DFT results

BeGeN2 (space group Pna21), (210) surface by r²SCAN (remark: may be polar) → surface energy per unit area 2.33 J/m2
Rb2Tl2GeO4 (space group P21/m) by r2SCAN+rVV10 → energy above hull (E<sub>hull</sub>) 0.0 meV per atom, atomization energy per atom 3.95 eV per atom, density ρ 6.56 g/cm^3, formation enthalpy with spin-orbit coupling -1.502 eV per atom
Ag<sub>2</sub>BaSe<sub>2</sub> (space group I4<sub>1</sub>/amd) by r2SCAN+rVV10 → average QTAIM charge of Ag 0.21 e, average QTAIM charge of Ba 1.46 e, average QTAIM charge of Se -0.94 e
Ge4SeS3 (space group P-1), Ge vacancy, site 2i at 0.24 0.86 0.37, in the growth that favours it most by r2SCAN+rVV10 with HSE06 band edges → defect formation energy with E<sub>F</sub> halfway between the VBM and CBM 0.26 eV
Hf3TiSi4 (space group Pm) by r²SCAN → shear elastic modulus 102 GPa, modulus of elasticity 252 GPa, negative ratio of transverse to axial strain 0.23, density ρ 8.79 g/cm^3, bulk modulus 157 GPa, Ranganathan–Ostoja-Starzewski anisotropy index 0.37
GaAgZr<sub>4</sub> (space group I422) by PBEsol → formation energy -0.25 eV per atom
BaAgGa2Si (space group Imm2) by r²SCAN → Ga 4p PDOS per atom integrated over occupied states 2.4, centre of gravity of the occupied Ga 4p states with respect to the Fermi energy -3.17 eV, Si 3p PDOS per atom integrated over occupied states 3.2, centre of gravity of the occupied Si 3p states with respect to the Fermi energy -2.85 eV
LiRhF6 (space group R-3) by r2SCAN shifted to the HSE06 gap → calculated offset of the absorption onset above the band gap 0.07 eV, photon energy at which the direct absorption coefficient reaches 10 μm⁻¹ 2.04 eV, limiting efficiency of a 0.5-micrometre-thick solar cell based on the direct absorption spectrum 11.3 %
pyrochlore lutetium stannate, Sb on the Sn site (Sb<sub>Sn</sub>), at the defect's most favorable μ limit by r2SCAN with HSE06 band edges → formation energy E<sub>f</sub> of the defect with charge +1 for a Fermi level at the top of the valence band -3.17 eV, formation energy E<sub>f</sub> of the defect with charge -1 for a Fermi level at the top of the valence band 4.47 eV
C<sub>30</sub>H<sub>20</sub>Co<sub>2</sub>N<sub>6</sub>O<sub>8</sub> (space group P-1) by r2SCAN+rVV10 → linear pressure coefficient of E<sub>g</sub> 22.7 meV/GPa, calculated dE_g/d ln V -0.36 eV, calculated V(∂E<sub>g</sub>^dir/∂V) -0.42 eV, log-log slope of magnetic moment versus volume 0.02, bulk modulus 15.9 GPa
cobalt(II) oxide (space group R-3m) by r2SCAN+U (remark: without LO-TO splitting) → highest-frequency Γ mode without LO–TO splitting 371 cm-1 [measured: CoO (rocksalt, paramagnetic, Fm-3m): highest zone-centre phonon 335.7 cm⁻¹ (single crystal, 295 K, infrared reflectivity)]
Au<sub>10</sub>Pt<sub>2</sub>La (space group Fmmm) by r²SCAN → interband contribution to ε<sub>2</sub> at 0.5 eV 49, interband contribution to ε<sub>2</sub> at 0.75 eV 47, interband contribution to ε<sub>2</sub> at 1 eV 36, interband contribution to ε<sub>2</sub> at 1.25 eV 29, interband contribution to ε<sub>2</sub> at 1.5 eV 22, interband contribution to ε<sub>2</sub> at 2 eV 19
Ag<sub>3</sub>CuSi<sub>2</sub>Se<sub>6</sub> (space group P1) by HSE06 → lowest zone-center optical phonon frequency (negative if imaginary) 29.69 cm-1
TiSiGe(010) surface (space group Fdd2), 10.8 Å thick film by PBEsol → surface energy per unit area 1.94 J/m2
HfEr<sub>2</sub>S<sub>5</sub> (space group Pnma), Cl on the S site (Cl<sub>S</sub>), Wyckoff 8d, x = 0.1, y = 0.04, z = 0.66, optimal growth conditions for forming this defect by r2SCAN with HSE06 band edges → formation energy E<sub>f</sub> of the defect with charge +1 for a Fermi level at the top of the valence band -1.13 eV, formation energy E<sub>f</sub> of the defect with charge 0 for a Fermi level at the top of the valence band 0.91 eV
lutetium gallium garnet (space group Ia-3d), Cl on the O site (Cl<sub>O</sub>), at the defect's most favorable μ limit by r2SCAN with HSE06 band edges → formation energy E<sub>f</sub> of the defect with charge -1 for a Fermi level at the top of the valence band 8.50 eV
Sn<sub>2</sub>CuPdY (space group I-4m2) by r²SCAN → ρλ product along the least favorable axis 18.5 ×10⁻¹⁶ Ω m²
garnet YAG, interstitial Co (Co<sub>i</sub>) diffusion, q = +3, unpaired electrons: 4 by HSE06 (remark: this method missed its lab check) → E<sub>m</sub> (3D) 0.98 eV
AgCuF3 (space group P63/mmc) by r2SCAN+U → energy above hull (E<sub>hull</sub>) 53 meV per atom, density ρ 5.43 g/cm^3
Na<sub>8</sub>GeAs<sub>4</sub> (space group Fd-3m), As-site vacancy (V<sub>As</sub>) by r2SCAN with HSE06 band edges → unpaired electron count at charge +2 1, unpaired electron count at charge +1 0.00
SnInZn<sub>2</sub>Ba (space group P4/nmm) by r²SCAN → σ<sub>abs</sub>/V for a small spherical nanoparticle in water at λ = 400–700 nm 12 μm²/μm³, σ<sub>abs</sub>/V for a small spherical nanoparticle in water at λ = 700–1350 nm 6.7 μm²/μm³
Al<sub>3</sub>Pt (space group Cmcm) by HSE06 → V/N 15.0 Å³/atom
InNb<sub>4</sub>C<sub>2</sub>As (space group P-6m2) by r²SCAN → main component V<sub>zz</sub> of the EFG tensor at In -21.9 ×10²¹ V/m², asymmetry parameter of the electric field gradient at In 0.00, size of the In NMR quadrupolar coupling C<sub>Q</sub> 409 MHz, highest ν<sub>NQR</sub>(In) 68.2 MHz, main component V<sub>zz</sub> of the EFG tensor at C 0.19 ×10²¹ V/m², asymmetry parameter of the electric field gradient at C 0.00
Nb<sub>2</sub>B<sub>3</sub> (space group Cmcm) by r²SCAN → phonon energy at 50% accumulation of the 77 K electrical resistivity 26 meV